DFT results

Crystal & Symmetry & Method & Result & observed \\
\hline
Mg2Al2PbC2 & P-3m1 & r2SCAN+rVV10 & highest plasma frequency of any direction 6.26 eV; difference between the highest and the lowest plasma frequency 5.25 eV & - \\
trigonal NaBaAu$_{2}$Sb$_{2}$ & #164 & r2SCAN+rVV10 & density 8.06 g/cm³; cohesive energy 3.45 eV/atom; states at Fermi level 0.47 per eV per atom & - \\
zincblende MgTe & - & HSE06 hybrid DFT & volume 33.8 Å³ per atom & MgTe (P63mc): volume 32.42 Å³/atom (diffraction) \\
monoclinic Li$_{4}$AgCl$_{5}$ & #12 & r2SCAN+rVV10 & hole mass in the heaviest direction 12.15 mₑ; holes' distance to the next band at their edge 0.29 eV; electrons' least distance to the next band, among the states near their edge 2.28 eV; holes' least distance to the next band, among the states near their edge 0.07 eV; distance from the electrons' edge to the other spin's 0.00 eV; distance from the holes' edge to the other spin's 0.00 eV & - \\
tetragonal CrRhTeO$_{6}$ & #113 & r2SCAN+U & largest atomic moment 2.40 μB; magnetisation 0.00 T; lead of parallel spins over the best other order -14 meV per magnetic atom & - \\
triclinic Li$_{3}$V$_{2}$O$_{5}$ & #2 & r2SCAN+U & density 3.91 g/cm³; energy above competing phases 30 meV/atom & - \\
rhombohedral PdOsCl$_{6}$ & #146 & r2SCAN meta-GGA & theoretical least direct gap 0.13 eV & - \\
orthorhombic ZnSb$_{2}$ & #20 & r2SCAN+rVV10 & theoretical band gap 0.82 eV & - \\
orthorhombic Ca$_{3}$In$_{2}$As$_{4}$ & #58 & HSE06 hybrid DFT & theoretical band gap 0.86 eV & - \\
SrCoN & P42/mmc & r2SCAN meta-GGA & density 5.26 g/cm³; cohesive energy 4.35 eV/atom; states at Fermi level 0.057 per eV per atom & - \\
monoclinic Mn$_{4}$AsCl$_{5}$ & #10 & r2SCAN+U+rVV10 & largest atomic moment 4.39 μB; magnetisation 0.00 T; lead of parallel spins over the best other order -62 meV per magnetic atom & - \\
cubic MnO & #225 & r2SCAN+U & density 5.35 g/cm³ & MnO (manganosite, Fm-3m): density 5.364 g/cm³ \\
Rb2In2HfO6 & C2/m & r2SCAN meta-GGA & density 6.15 g/cm³; energy above competing phases 31 meV/atom; cohesive energy 4.98 eV/atom & - \\
rhombohedral SrHfO$_{3}$ & #167 & HSE06 hybrid DFT & net moment 0.00 μB per atom & - \\
tetragonal SnGe$_{4}$Te$_{5}$ & #139 & r2SCAN+rVV10 & net moment 0.00 μB per atom & - \\
rhombohedral CuAl & #166 & r2SCAN+rVV10 & density of states within about 0.2 eV of the Fermi level 0.294 states/eV per atom & - \\